Computed values

HSE predicts that Al₂GaTe₃ (C2/m) has a calculated least direct gap of 2.00 eV, a calculated band gap with spin-orbit coupling of 1.90 eV and a calculated least direct gap with spin-orbit coupling of 1.94 eV.
HSE gives ordered WTe₀.₅Se₁.₅ (P6̄m2) a calculated least direct gap of 1.18 eV, a calculated band gap with spin-orbit coupling of 0.88 eV and a calculated least direct gap with spin-orbit coupling of 0.88 eV.
HSE gives ordered BeSe₀.₅S₀.₅ (I4̄2d) a calculated least direct gap of 3.69 eV and a calculated band gap with spin-orbit coupling of 3.61 eV.
HSE predicts that IrSeTe (Pnma) has a calculated least direct gap of 1.04 eV.
HSE gives FeKNa₂O₃ (Pnma) a calculated least direct gap of 4.18 eV.
In experiments on DyFeO3 (Pnma), the band gap is 2.1 eV (nanostructure). r2SCAN+U gives dysprosium ferrite orthoferrite (remark: 4f levels left out) a calculated least direct gap of 2.68 eV.
HSE predicts that CaO₁₂P₄Tl₂ (I4̄) has a calculated least direct gap of 5.87 eV, a calculated band gap with spin-orbit coupling of 5.17 eV and a calculated least direct gap with spin-orbit coupling of 5.47 eV.
HSE predicts that FFeLiNaO₄P (Pnma) has a calculated least direct gap of 3.77 eV.
r2SCAN+U predicts that Cl₄ILiNp (C2/m) has a calculated least direct gap of 1.60 eV and a calculated band gap with spin-orbit coupling of 1.60 eV.
GW (G0W0 from r2SCAN) gives F₆PdRb₂ (Fm3̄m) a calculated least direct gap of 6.64 eV, a quasiparticle weight at valence top of 0.78, a quasiparticle weight at conduction bottom of 0.80, a calculated band gap with spin-orbit coupling of 6.56 eV and a calculated least direct gap with spin-orbit coupling of 6.56 eV.
HSE predicts that B₁₅BaK₇Lu₂O₃₀ (R32) has a calculated least direct gap of 6.18 eV, a calculated band gap with spin-orbit coupling of 6.14 eV and a calculated least direct gap with spin-orbit coupling of 6.14 eV.
HSE gives Bi₂Cl₃LaO₃ (P4/nmm) a calculated least direct gap of 3.40 eV, a density of 6.70 g/cm³ and an energy above competing phases of 30 meV/atom.
HSE predicts that BN₃Sn₃ (P6₃/m) has a calculated least direct gap of 0.89 eV.
HSE predicts that F₇NaNp₂ (C2/m) has a calculated least direct gap of 3.36 eV.
r2SCAN+rVV10 gives FRb₃Te (Pm3̄m) a calculated least direct gap of 2.85 eV and a calculated band gap with spin-orbit coupling of 2.63 eV.
r2SCAN+rVV10 gives BiBrMg₂ (Cmcm) a calculated least direct gap of 1.62 eV and a calculated band gap with spin-orbit coupling of 1.33 eV.
HSE gives AlBaInTe₄ (I222) a calculated least direct gap of 2.14 eV and a calculated band gap with spin-orbit coupling of 1.60 eV.
HSE gives ordered Hg₀.₅Zn₀.₅Te (P4̄m2) a calculated least direct gap of 0.97 eV.
r2SCAN+rVV10 gives Rb2NaGaCl6 (P-3m1) a calculated least direct gap of 3.83 eV.
r2SCAN+rVV10 gives AgK₂Pu₂S₆ (C2/m) a calculated least direct gap of 0.16 eV.
As measured, YFeO3 (Pnma) has a band gap of 2.58 eV and a band gap of 2.58 eV (indirect, n-type). GW (G0W0 from r2SCAN) gives orthorhombic YFeO3 (Pnma) a calculated least direct gap of 2.93 eV, a calculated band gap with spin-orbit coupling of 2.86 eV, a quasiparticle weight at valence top of 0.72 and a quasiparticle weight at conduction bottom of 0.65.
r²SCAN gives Bi₂CaO₈Sn (Cmmm) a calculated least direct gap of 0.07 eV and a calculated band gap with spin-orbit coupling of 0.12 eV.
HSE gives AgS₄UY (Imma) a calculated least direct gap of 1.84 eV.
Experiment gives InSI (tetragonal) a density of 4.11 g/cm³ (experimental density, not X-ray). HSE predicts that InSI (P21/c) has a calculated least direct gap of 2.94 eV, a calculated band gap with spin-orbit coupling of 2.72 eV, a density of 3.94 g/cm³ and an energy above competing phases of -4 meV/atom.
HSE gives AgCdGaTe₃ (I4̄2d) a calculated least direct gap of 1.15 eV.
HSE predicts that O₈WZnZr₂ (P1̄) has a calculated least direct gap of 4.35 eV.
HSE predicts that trifluoramine (P2₁3) has a calculated least direct gap of 8.94 eV.
r²SCAN gives Ag₂Cl₆Pd (Pnnm) a calculated least direct gap of 0.68 eV.
r²SCAN predicts that AlAsSZn (Pmm2) has a calculated least direct gap of 1.34 eV.
HSE predicts that monoclinic Li₂O₁₂P₃V₂ has a calculated least direct gap of 1.66 eV.
HSE predicts that rubidium polyphosphate (P2₁/c) has a calculated least direct gap of 7.14 eV and a calculated band gap with spin-orbit coupling of 7.14 eV.
HSE gives Np2PuS6 (Immm) a calculated least direct gap of 1.36 eV.